Formula, Symmetry, System, Method, Volume [Å³ per atom], observed
MgSi2, R-3m, -, TM, 18.6, -
TaF₄, "I4/mmm, no. 139", -, LDA, 12.0, -
SnB6, P-3m1, -, r2SCAN, 11.3, -
Co₃Ag₂Cu₃, "P3m1, no. 156", -, EAM (force field), 13.2, -
Ga₃PAs₂, "C2/c, no. 15", -, GFN1-xTB (tight binding), 19.2, -
La₂CoNiO₆, "R3̄, no. 148", -, HISS, 11.2, -
LaGdO2, R-3m, -, r2SCAN, 15.9, -
Cs₂BO₂(OH), "Pnma, no. 62", -, r2SCAN, 18.7, -
LaHfPd₄Al₂, "P6̄m2, no. 187", -, r2SCAN, 18.7, -
Pd3Co, P63/mmc, -, PBEsol, 13.8, -
Cu₂MnAsO₆, "P1, no. 1", -, r2SCAN+U, 10.1, -
C₁₃H₁₆BF₂NO₃, "P1, no. 1", -, r2SCAN+rVV10, 9.2, -
Li₂Po, "Fm3̄m, no. 225", -, r2SCAN, 25.2, -
AgPbInF₆, "P4₂nm, no. 102", -, r2SCAN, 17.3, -
RbNiO₆I, "P312, no. 149", at 1.5 GPa, revTPSS, 15.2, -
Pb₄SSe₂Te, "C2/m, no. 12", +1.5% biaxial strain in the (001) plane, r2SCAN, 30.6, -
Be₂GeSiN₄, "Pmn2₁, no. 31", -, HSE06, 8.7, -
Mn5Ge, P-3m1, -, PBEsol, 11.2, -
fcc Ir, -, +0.8% biaxial strain in the (111) plane, LDA, 14.0, unstrained Ir (Fm-3m): volume = 14.15 Å³/atom (diffraction)
CoMn₂RuN₄, "P1, no. 1", -, r2SCAN, 10.6, -
Au₉Li₂Cu, "Cmmm, no. 65", -, r2SCAN, 16.1, -
Hg₂Tl₇, "C2/m, no. 12", -, r2SCAN+rVV10, 28.4, -
NaWSbO₆, "Imma, no. 74", -, r2SCAN, 15.0, -
B2 YIr, Pm-3m, -, r2SCAN, 20.0, volume = 19.65 Å³/atom (diffraction)
La2MgSi2, P4/mbm, -, r2SCAN, 25.5, -
Ir₃PtNi₂, "P3m1, no. 156", -, PBEsol, 13.3, -
TaCo₃, "Fmmm, no. 69", -, PET-OMat-S (machine-learned potential), 12.2, TaCo3 (Pm-3m): volume = 12.36 Å³/atom (diffraction)
LuHf₂Pt₃Sn₂Bi, "Imm2, no. 44", -, r2SCAN, 22.2, -
Cs₂NaMnF₆, "I4/mmm, no. 139", -, r2SCAN+U, 16.6, -
AgBi2S4, Fd-3m, -, r2SCAN+rVV10, 25.5, -
B₃N₂P, "I4̄m2, no. 119", at 3 GPa, SCAN, 7.5, -
LiScPaS₄, "Imma, no. 74", -, r2SCAN, 23.8, -